Calculated properties

SrSiNbVO<sub>8</sub> (space group P3) by mBEEF -> calculated band gap 3.33 eV
BaSb (space group P-6m2) by r2SCAN+rVV10 -> calculated band gap 0.34 eV
tetragonal RuTa, +0.5% biaxial strain in the (100) plane by DFT-HSE06 -> calculated band gap 0.00 eV
γ′-gallium selenide (space group R-3m) by DFT-HSE06 -> calculated band gap 2.13 eV [measured: GaSe (P-6m2): band gap = 2.0 eV (300 K)]
Zn<sub>3</sub>Cd<sub>3</sub>TeS<sub>3</sub>Se<sub>2</sub> (space group Cm) by DFT-HSE06 -> calculated band gap 1.73 eV
Zn<sub>6</sub>CuMn (space group Fm-3m) by DFT-PBEsol (remark: not the ground state) -> calculated band gap 0.00 eV
Cu<sub>2</sub>YLaO<sub>2</sub>Te<sub>2</sub> (space group P4mm) by DFT-r2SCAN -> calculated band gap 1.50 eV
SbBPAs (space group R3m) by HSEsol -> calculated band gap 0.00 eV
Al<sub>7</sub>YN<sub>8</sub> (space group Cm) by DFT-HSE06 -> calculated band gap 4.54 eV
Sc4P2Se3 (space group C2/m) by PBE0 -> calculated band gap 1.73 eV
PdCaPO<sub>6</sub> (space group P312), -3.6% biaxial strain in the (0001) plane, other dimensions held by DFT-r2SCAN -> calculated band gap 0.00 eV
NiCo2Ti3(PO4)6 (space group R3) by DFT-HSE06 -> calculated band gap 3.59 eV
IrBrCl<sub>3</sub> (space group Cc) by r2SCAN+rVV10 -> calculated band gap 0.00 eV
KCsAs (space group R-3m) by DD-RSH-CAM with spin-orbit coupling -> calculated band gap 0.95 eV
RhAsTe (010) surface (space group P2<sub>1</sub>/c), 12.3 Å film by DFT-r2SCAN (remark: doubtful: the gap is so narrow that the bands may be crossed or inverted) -> calculated band gap 0.14 eV
HfTl<sub>4</sub>Se<sub>4</sub> (space group P-1) by DFT-HSE06 -> calculated band gap 1.77 eV